Computed values

- UCo3B2 (P6/mmm): DFT (r2SCAN) mean Bader charge (U) 1.33 e, mean Bader charge (Co) -0.15 e, mean Bader charge (B) -0.44 e
- Cs2AgNbS4 (Fddd): r²SCAN+rVV10 energy above hull 12 meV/atom, cohesive energy 4.20 eV/atom, density 3.95 g/cm³
- GaAlP2 (R3m), Mg on Al's site: hybrid DFT (HSE06) transition level above valence band (0/-1) 0.07 eV, transition level below conduction band (0/-1) 2.19 eV
- LaPd4Al (Cmmm): DFT (r2SCAN) nearest neighbours (Pd–Al) 2.60 Å, nearest neighbours (La–Pd) 2.97 Å
- BaDyFe4O7 (P1): r²SCAN+U elastic constant (C24) 5.5 GPa, elastic constant (C25) -2.2 GPa, elastic constant (C26) 0.6 GPa, elastic constant (C34) 10.1 GPa, elastic constant (C35) -3.7 GPa, elastic constant (C36) -3.5 GPa
- Nb4SiSe8 (R3m): DFT (r2SCAN) rms displacement along one axis at 0 K (Nb) 0.035 Å, rms displacement along one axis at 0 K (Si) 0.048 Å, rms displacement along one axis at 0 K (Se) 0.040 Å
- Ag4WO5 (I-4): r²SCAN+U magnetic moment 0.00 μB/atom
- VCrNiPt (Pmmm): DFT (r2SCAN) reflectance (450 nm) 63 %, reflectance (550 nm) 62 %, reflectance (633 nm) 60 %, reflectance (650 nm) 59 %
- K3Cu2ZnF9 (C2): r²SCAN+U field gradient Vzz (Cu) -24.2 ×10²¹ V/m², field gradient's asymmetry (Cu) 0.71, quadrupole coupling size (Cu) 129 MHz, highest NQR line (Cu) 69.7 MHz, field gradient Vzz (Zn) 0.72 ×10²¹ V/m², field gradient's asymmetry (Zn) 1
- Ti4WIr3 (I4/mmm): PBEsol + spin-orbit coupling resistivity at 300 K (a) 34 μΩ cm, resistivity at 300 K (c) 76 μΩ cm
- ordered CdSe0.8Te0.2 (R3m): hybrid DFT (HSE06) theoretical smallest direct gap 0.862 eV [experimental value: CdSe0.8Te0.2 (alloy, P63mc): band gap 1.56 eV (film, optical absorption)]
- ZrMoN2 (Pnma): hybrid DFT (HSE06) volume 10.8 Å³/atom
- Fr2Ni3S4 (Fmmm): hybrid DFT (HSE06) theoretical band gap 2.41 eV
- ScBO3 (C2/c): DFT (r2SCAN) volume 10.4 Å³/atom [experimental value: ScBO3 (R-3c): volume 9.93 Å³/atom (diffraction)]
- bixbyite In2O3, vacancy-zinc pair (V_O–Zn_In): hybrid DFT (HSE06) binding energy (positive if they attract) (Zn_In(-1) + v_O(+2) → Zn_In–v_O(+1)) 1.36 eV
- ordered SnTe0.25S0.75 (Pm): r²SCAN and r²SCAN+rVV10 (remark: signs depend on the cell's orientation) electrons' part of the Pockels coefficient (r33) -2.24 pm/V, electrons' part of the Pockels coefficient (r11) -1.48 pm/V, electrons' part of the Pockels coefficient (r21) -2.12 pm/V, electrons' part of the Pockels coefficient (r13) 0.88 pm/V, electrons' part of the Pockels coefficient (r23) 0.88 pm/V, electrons' part of the Pockels coefficient (r62) -2.36 pm/V
- vacancy-ordered double perovskite Cs2PtI6: r²SCAN+rVV10 bulk modulus 15 GPa
- MgC2 (P42/mnm): DFT (r2SCAN) energy above hull 310 meV/atom, cohesive energy 5.34 eV/atom, density 2.10 g/cm³ [experimental value: density 2.1 g/cm³ (tetragonal)]
- Mg2Ni3Si2 (Pmma): DFT (r2SCAN) bulk modulus 92 GPa
- Sc3Co (P63/mmc), on the lattice of Sc3Sn: DFT (r2SCAN) (remark: doubtful: the run may have ended in a false, metastable or unconverged electronic or spin state) spin polarisation near the Fermi level -12.31 %, largest spin moment on one atom 2.113 μB
- Na3Sr2MoO6 (C2/m): r²SCAN+U quadrupole coupling size (Mo) 8.14 MHz, highest NQR line (Mo) 2.39 MHz
- Sr2AgCuS2F2 (P-4m2): AM05 theoretical band gap 1.44 eV
- TaCo3B2 (P6/mmm): DFT (r2SCAN) mean Bader charge (Ta) 1.48 e, mean Bader charge (Co) -0.23 e, mean Bader charge (B) -0.39 e
- RbMnUTe3 (P21/m): r²SCAN+rVV10 energy above hull 11 meV/atom, cohesive energy 4.00 eV/atom, density 5.73 g/cm³
- NbNiAs (Pnma): DFT (r2SCAN) plasma energy (a) 2.1 eV, plasma energy (b) 1.9 eV, plasma energy (c) 2.1 eV
- Fe3Pt4Zn (Pmmm): DFT (r2SCAN) sizes of spin moments (with spin-orbit coupling, Fe) 3.35 μB
- Na4IrO4 (I4/m): DFT (r2SCAN) theoretical band gap 1.06 eV
- Lu2Ge2O7 (Fdd2): r²SCANh electronic permittivity 3.27, lowest optical vibration at Γ -27 cm⁻¹, highest vibration at Γ, with the longitudinal shift 991 cm⁻¹
- Pt4B (P4/nmm): DFT (r2SCAN) colour CIELAB (L*) 83, colour CIELAB (a*) 2, colour CIELAB (b*) 5, colour CIELAB (C*) 5
- B2 RuAl (Pm-3m), +1% biaxial strain parallel to (110), zero out-of-plane strain: DFT-LDA density of states within about 0.2 eV of the Fermi level 0.781 states/eV per atom, mean Fermi velocity 5.662 10⁵ m/s, Drude plasma energy (mean over directions) 7.847 eV, resistivity times mean free path, ρλ (mean over directions) 5.557 10⁻¹⁶ Ω m², energy relative to the unstrained cell 4.243 meV/atom, mean in-plane stress, positive in tension 5.237 GPa
- ordered K0.2Na0.8Cl (R-3m): DFT (r2SCAN) electron effective mass 0.43 m_e
- RbCN5O3 (P21/c): DFT (r2SCAN) volume 13.9 Å³/atom